beta-cadmium(II) hydroxide by r2SCAN+rVV10 => rms vibrational amplitude of cadmium in the c direction at 298 K 0.125 Å, root-mean-square displacement of cadmium perpendicular to the c axis at 298 K 0.089 Å, rms vibrational amplitude of oxygen in the c direction at 298 K 0.108 Å, root-mean-square displacement of oxygen perpendicular to the c axis at 298 K 0.106 Å, rms vibrational amplitude of hydrogen in the c direction at 298 K 0.125 Å, root-mean-square displacement of hydrogen perpendicular to the c axis at 298 K 0.225 Å
B2O3/monolayer MoTe2 insulator-semiconductor interface by dielectric-dependent PBE0 (remark: a learned potential made the glass; this method failed its lab check) => calculated Eg (insulator) 10.383 eV
Li3TiF6 (lithium hexafluorotitanate(III)) (C2/c), (310) surface, terminated by Li over Li2F3, 3 F, Li and LiF2 by r2SCAN+U => specific surface energy 0.44 J/m²
Ba2Gd(BO3)2Cl (P21/m) by r²SCAN => AFM ordering temperature (TN) 0.62 K, magnetic transition temperature (MFA) 3.0 K, Weiss temperature -3.8 K, magnon bandwidth W 0.19 meV, largest spin-wave velocity 0.075 km s⁻¹
La2Pd4Sn3Sb (P-4m2) by r²SCAN => width of the energy range where the principal components of Re ε differ in sign 0.00 eV, interband ε2 averaged over 800–2500 nm 29
RbNbSe2 (P6_3/mmc), elements: metals by r2SCAN+rVV10 => lowest energy change on exchanging the positions of two dissimilar atoms 7.14 eV
Bi4MgO9 (P2/c) by r²SCAN => Pugh's ductility index (B/G) 2.50, longitudinal wave speed cL 4.09 km s⁻¹, speed of sound (transverse waves) 2.09 km s⁻¹, average sound velocity 2.34 km s⁻¹, Debye characteristic temperature 288 K, κL,min 0.78 W/(m·K)
ZrO2 (zirconium dioxide) (P4_2/nmc), at 5 GPa by r²SCAN => atomic volume 11.0 Å³/atom; vs observed: ZrO2 (P42/nmc) at ambient pressure: volume = 11.13 Å³/atom (diffraction)
Ca3Si9B36C (R3m) by r2SCAN+SOC => thermoelectric power of the undoped crystal parallel to the a axis at 900 K -573 μV/K, Seebeck coefficient Sc of the undoped material at 900 K 321 μV/K
NiPd4Al (Cmmm) by r²SCAN => bulk modulus 177 GPa
Sr2AlSbSe5 (Cmc2_1) by HSE06 => calculated direct gap Eg^dir 2.17 eV, calculated band gap in the presence of spin-orbit coupling 1.83 eV, calculated spin-orbit-corrected direct band-gap energy 2.07 eV
K2PtCl4 (P4/mmm), K migration by the vacancy mechanism, charge: 1, path: the easiest by HSE06 on a learned potential's paths => activation barrier for hopping 0.51 eV
AlGaN (Al content 50%)/AlN heterojunction, strained to Al0.5Ga0.5N (0001) by HSE06+SOC (remark: this method failed a lab check: barrier for holes) => Ev(Al0.5Ga0.5N) - Ev(AlN) 0.263 eV
CaLaCo (Cmcm) by r²SCAN => crystal density 4.20 g/cm³
Th4Si3S (I4/mmm) by r²SCAN => unscreened free-carrier plasma energy ħω_p 3.37 eV, minimum unscreened ħω_p over polarizations 2.88 eV, energy of the lowest plasmon mode 14.23 eV, solar energy absorption of an opaque layer 54 %, VLT (10 nm film) 31 %, width of the energy range where the principal components of Re ε differ in sign 0.00 eV
non-crystalline silicon zirconium oxynitride (Si0.83Zr0.17O0.444N1.037) by r2SCAN+rVV10 (remark: a learned potential made the glass) => mass per unit volume 3.455 g/cm³, elastic modulus 190.329 GPa, average coordination number of the cations 4.324, mean bond distance 1.823 Å, ΔEf -1.672 eV per atom
NiCu3 (Cmmm) by r²SCAN => unscreened free-carrier plasma energy ħω_p 7.03 eV, minimum unscreened ħω_p over polarizations 6.55 eV, −ε′/ε″ (633 nm) 0.86, solar energy absorption of an opaque layer 26 %, VLT (10 nm film) 29 %, width of the energy range where the principal components of Re ε differ in sign 0.00 eV
BiTlSe3 (R3m), on the lattice of BiInSe3 by rVV10 => wavenumber of the lowest-lying optical phonon at the Brillouin zone centre (negative if imaginary) 33.39 cm⁻¹
Ca3LaAs3 (P213) by r2SCAN+rVV10 and r2SCAN => maximum longitudinal piezoelectric coefficient e33* 0.29 C m⁻², maximum d33 over all directions 5.3 pC/N, maximum shear piezoelectric response d_shear 9.2 pC/N, magnitude of dh 0.0 pC/N, maximum longitudinal piezoelectric voltage coefficient 25.9 mV m/N, max. coupling kt² 0.5 %
amorphous La84Al16 oxide by r2SCAN+rVV10 (remark: a learned potential made the glass) => volumetric mass density 5.83 g/cm³
Sr2Au3Ge (R-3m) by PBEsol => wavenumber of the lowest-lying optical phonon at the Brillouin zone centre (negative if imaginary) 42.53 cm⁻¹
monoclinic tungsten(VI) oxide (P2_1/c) by revPBE+D3 (remark: D3 may have made this false) => atomic volume 13.7 Å³/atom; vs observed: volume = 13.22 Å³/atom (diffraction)
Ba5Sb4 (Cmce) by r2SCAN+rVV10 and r2SCAN => hole Fröhlich parameter αh 1.21, binding energy E_pol of a hole polaron 18 meV, effective mass of the hole polaron 0.72 mₑ, mean LO phonon frequency ωLO 14 meV
Er3CuSnS7 (P6_3) by r²SCAN (remark: signs depend on the cell's orientation) => piezoelectric charge coefficient d14 3.2 pC/N, piezoelectric charge coefficient d15 6.1 pC/N, piezoelectric charge coefficient d31 4.0 pC/N, piezoelectric charge coefficient d33 -12.6 pC/N
chalcopyrite silver thiogallate, (110) surface by r2SCAN+rVV10 => surface ionization potential (IP) 6.27 eV
Sc6Ti7Ni16 (Fm-3m) by r²SCAN => partial DOS of Sc 3d states at EF per eV and Sc atom 0.25, partial DOS of Ti 3d states at EF per eV and Ti atom 0.42, partial DOS of Ni 3d states at EF per eV and Ni atom 0.25
TiPdNiAu (I-4m2), (100) surface, 9.6 Å film by r2SCAN+rVV10 => electronic density of states near the Fermi level (within about 0.2 eV) 0.747 states/eV per atom
K3In4Br8 (C2/m) by HSE06 => largest unsigned sphere-projected magnetic moment among indium sites 0.34 μB
non-crystalline O-In-Ga-Zn (14.3 at.% In, 14.3 at.% Ga and 14.3 at.% Zn, balance O), Ru_In, mean over sites, Fermi level at the valence band's top, against hcp Ru and tetragonal In by r²SCAN (remark: the same calculation in HSE06 failed its lab check; a learned potential made the glass) => defect formation enthalpy in charge state +3 1.02 eV, defect formation enthalpy in charge state +2 0.67 eV, defect formation enthalpy in charge state +1 1.43 eV, defect formation enthalpy in charge state 0 3.05 eV, defect formation enthalpy in charge state -1 5.77 eV
Pd5SnSb (P4/mmm) by r²SCAN => optical dielectric constant (real part, 633 nm) -13, ε″(633 nm) 21
GdBi2O4Cl (P4/mmm), -3% biaxial strain in the (001) plane by PBEsol => largest local magnetic moment (spin contribution) 6.804 μB, total energy per atom referenced to zero strain 23.73 meV atom⁻¹, average in-plane stress (σxx + σyy)/2 (tensile > 0) -7.882 GPa
NaGa(SeO4)2 (C2/m) by r2SCAN shifted to the HSE06 gap => energy at which direct absorption first reaches 1 per micrometre 5.43 eV, calculated offset of the absorption onset above the band gap 0.66 eV, energy at which direct absorption first reaches 10 per micrometre 6.19 eV, optical absorption coefficient for vertical transitions at a wavelength of 589 nm 0.00 per μm, ideal solar cell efficiency η (thickness L = 0.5 μm, direct absorption) 0.0 %